Simulation summary

compound & space group & system & functional & remark & result & observed \\
\hline
Cm AlGa3N4(010) [wurtzite (11-20)] on Fm-3m SrTe(100) & - & - & r2SCAN+rVV10 with HSE06 band edges & - & VBO (AlGa$_3$N$_4$ relative to SrTe) -1.49 eV; CBO (AlGa$_3$N$_4$ relative to SrTe) 0.0418 eV & - \\
monoclinic Y$_2$TiVO$_6$ & P2$_1$/c, No. 14 & - & r2SCAN+U & - & elastic constant C$_{44}$ 106 GPa; elastic constant C$_{55}$ 78.7 GPa; elastic constant C$_{66}$ 99.2 GPa; elastic constant C$_{15}$ -5.9 GPa; elastic constant C$_{25}$ -9.9 GPa; elastic constant C$_{35}$ 19.3 GPa & - \\
trigonal CsBiVCl$_6$ & P312, No. 149 & - & r2SCAN+U+rVV10 & - & calculated minimum direct band gap 2.54 eV; calculated band gap with SOC 1.48 eV & - \\
orthorhombic CaLaCuS$_3$ & Pnma, No. 62 & - & r2SCAN meta-GGA & - & VBM-referenced center of mass of the occupied S 3p partial DOS -2.77 eV & - \\
Na2TiGeS5 & Cmc21 & - & r2SCAN+SOC & - & hole-band spin splitting 0.00 meV; CB spin splitting 0.00 meV & - \\
monoclinic AgZn(SO$_4$)$_2$ & C2/m, No. 12 & - & r2SCAN meta-GGA & - & energy above hull (E$_{hull}$) 7 meV per atom; cohesion energy 4.03 eV/atom; crystal density 4.13 g cm⁻³ & - \\
cubic NH$_3$ & P2$_1$3, No. 198 & - & r2SCAN+rVV10 & - & largest phonon frequency in the Brillouin zone 3520 1/cm; highest zone-centre LO frequency 3520 1/cm; average phonon frequency ⟨ω⟩ 1382 1/cm; θ$_D$ (from mean phonon frequency) 2651 K; widest phononic band gap 1643 1/cm; zero-point energy 257.0 meV per atom & Debye temperature = 210 K (solid, calorimetric, from low-temperature heat capacity) \\
rock-salt ScS & Fm-3m, No. 225 & - & r2SCAN meta-GGA & - & formation energy per atom -2.1 eV/atom & formation enthalpy = -413 kJ/mol (powder, 298 K, mass-loss Knudsen effusion) \\
tetragonal Cs$_2$KSr$_2$Cl$_7$ & I4/mmm, No. 139 & - & r2SCAN+rVV10 & - & conduction-band effective mass parallel to the ab plane 0.45 m_0; c-axis electron effective mass 0.49 m_0 & - \\
rhombohedral CsUCl$_6$ & R-3m, No. 166 & - & r2SCAN+U & - & magnitude of m$_s$(U) with SOC 1.02 Bohr magnetons & - \\
cubic Ti$_3$Ga$_2$N & P4$_1$32, No. 213 & neutral vacant Ga site (Va$_{Ga}$), 24-atom supercell & DFT-LDA & - & electronic DOS in a window of about ±0.4 eV centered on the Fermi energy 0.854 states/eV per atom & - \\
tetragonal Ti$_2$CoRh & P4/mmm, No. 123 & - & r2SCAN meta-GGA & - & real part of the dielectric function at 633 nm 4.6; imaginary permittivity ε″ at 633 nm 16 & - \\
SnSi3O8 & P3221 & - & r2SCAN, averaged at 300 K, over all directions & - & average effective mass of holes 10.10 m_0 & - \\
orthorhombic BaY$_2$O$_4$ & Pnma, No. 62 & - & r2SCAN meta-GGA & - & Debye average elastic wave velocity (v$_m$) 3.69 km s⁻¹; fastest elastic wave speed in any crystal direction 6.74 km s⁻¹; slowest speed of sound in any crystal direction 3.13 km s⁻¹; polycrystalline specific acoustic impedance ρv_L 34.7 MRayl; minimum lattice thermal conductivity at 300 K (Cahill model) 0.98 W/m·K & - \\
tetragonal Sr$_2$RhIr$_3$Sn$_4$ & P-4m2, No. 115 & - & r2SCAN meta-GGA & - & mean atoms-in-molecules (AIM) charge on Sr 1.44 e; mean atoms-in-molecules (AIM) charge on Rh -0.69 e; mean atoms-in-molecules (AIM) charge on Ir -1.36 e; mean atoms-in-molecules (AIM) charge on Sn 0.48 e & - \\
rhombohedral HgGa$_4$P$_4$Se & R3m, No. 160 & vacant P site (Va$_{P}$), Wyckoff position 3a (0, 0, 0.05) & r2SCAN with HSE06 band edges & further charges may be stable & no. of unpaired electrons for defect charge +1 0.00; no. of unpaired electrons for defect charge 0 1; no. of unpaired electrons for defect charge -1 0.00; no. of unpaired electrons for defect charge -2 1; no. of unpaired electrons for defect charge -3 0.00 & - \\
tetragonal Sc$_3$Rh$_2$Pd & P4/mmm, No. 123 & - & r2SCAN meta-GGA & - & formation energy per atom -1.0 eV/atom & - \\
tetragonal LaScTiIr$_2$ & I-4m2, No. 119 & - & r2SCAN meta-GGA & - & La 5d PDOS at E$_F$ (states/eV/La atom) 1.16; La 4f PDOS at E$_F$ (states/eV/La atom) 0.086; Sc 3d PDOS at E$_F$ (states/eV/Sc atom) 0.57; Ti 3d PDOS at E$_F$ (states/eV/Ti atom) 1.27; Ir 5d PDOS at E$_F$ (states/eV/Ir atom) 0.19 & - \\
monoclinic SnNbO$_4$ & Cm, No. 8 & - & r2SCAN meta-GGA & - & density of states effective mass for electrons 2.9 m_0; effective DOS N$_c$ (T = 300 K) 1.2e+20 cm^-3; energy separation to the next conduction band 0.69 eV; effective mass of holes 2.5 m_0; density-of-states mass m$_d$* for holes 4.1 m_0; hole effective density of states (Nv) at 300 K 2.1e+20 cm^-3 & - \\
monoclinic RbOsOBr$_4$ & C2/m, No. 12 & - & r2SCAN+rVV10 & - & E$_{exf}$ 16.4 meV/Å²; E$_{exfoliation}$ 70 meV per atom; ionization potential (IP) of the isolated layer 6.43 eV; monolayer electron affinity 6.12 eV & - \\
orthorhombic Ba$_6$Mg$_7$H$_{26}$ & Immm, No. 71 & holes & r2SCAN+SOC & - & Seebeck coefficient at 900 K and a carrier concentration of 1e+18 cm⁻³ 701 μV K⁻¹; Seebeck coefficient at 900 K and a carrier concentration of 1e+19 cm⁻³ 502 μV K⁻¹; Seebeck coefficient at 900 K and a carrier concentration of 1e+20 cm⁻³ 303 μV K⁻¹; Seebeck coefficient at 900 K and a carrier concentration of 1e+21 cm⁻³ 97 μV K⁻¹ & - \\
Sr2TmNbO6 & Imm2 & O 1s core level & HSE06 hybrid DFT & - & core-electron binding energy (CEBE) measured from the VB top 526.38 eV & - \\
hexagonal Pt$_2$In & P6$_3$/mmc, No. 194 & biaxial ε$_∥$ = +2%, (0001) plane & HSE06 hybrid DFT & - & average volume per atom 17 A^3/atom & - \\
orthorhombic Sr$_3$In$_{11}$ & Immm, No. 71 & - & r2SCAN meta-GGA & - & pressure derivative of the highest mode frequency 6.4 cm-1/GPa; mode Grüneisen parameter γ(ω$_{max}$) 1.60; smallest Gruneisen parameter of phonon modes at 50 cm-1 and above 1.3; bulk modulus (K) 40 GPa & - \\
orthorhombic ScIn$_2$S$_4$ & Imma, No. 74 & neutral vacant In site (Va$_{In}$) (4-fold site), 28-atom supercell & DFT-LDA & - & electronic DOS in a window of about ±0.4 eV centered on the Fermi energy 0.190 states/eV per atom & - \\
trigonal Li$_9$Pt$_2$Ir$_8$Te$_{20}$ & P-3m1, No. 164 & - & r2SCAN+rVV10 & - & E$_{exf}$ 49.5 meV/Å²; non-dispersion part of the exfoliation energy 25.3 meV/Å² & - \\
orthorhombic Bi & Cmcm, No. 63 & - & r2SCAN+rVV10 & - & formation energy per atom 0.1 eV/atom & - \\
monoclinic Tl$_2$CdTe$_2$ & P2$_1$/c, No. 14 & - & r2SCAN+rVV10 & - & crystal density 7.80 g cm⁻³; cohesion energy 2.59 eV/atom & - \\
monoclinic C$_3$ClN & P2$_1$/m, No. 11 & at 4.5 GPa & HSE06+BSE & - & binding energy E$_b$ of the lowest-energy direct exciton 1.602 eV; refractive index n at 589 nm with electron-hole interaction 2.172 & - \\
orthorhombic Cs$_2$YbBrCl$_3$ & Cmcm, No. 63 & - & HSE06 hybrid DFT & doubtful: two programs disagree under PBEsol; 4f levels left out & calculated bandgap 5.9 eV & - \\
La2YCu & P4mm & - & r2SCAN meta-GGA & metallic, and in good metals electrons carry most of the heat & Pugh's ratio B/G 1.66; longitudinal wave velocity 3.40 km s⁻¹; transverse sound velocity 1.97 km s⁻¹; Debye velocity 2.18 km s⁻¹; Debye temp. 211 K; minimum lattice thermal conductivity κ$_{min}$ 0.43 W/m·K & - \\
orthorhombic HfO$_2$ & Pca2$_1$, No. 29 & complex of an Al substitutional on Hf and a Zr substitutional on Hf (Al$_{Hf}$–Zr$_{Hf}$) & HSE06 hybrid DFT & the host may rearrange around Al_Hf–Zr_Hf(+2); shallow levels aren't counted & upper limit of the stable charge-state range 2 e & - \\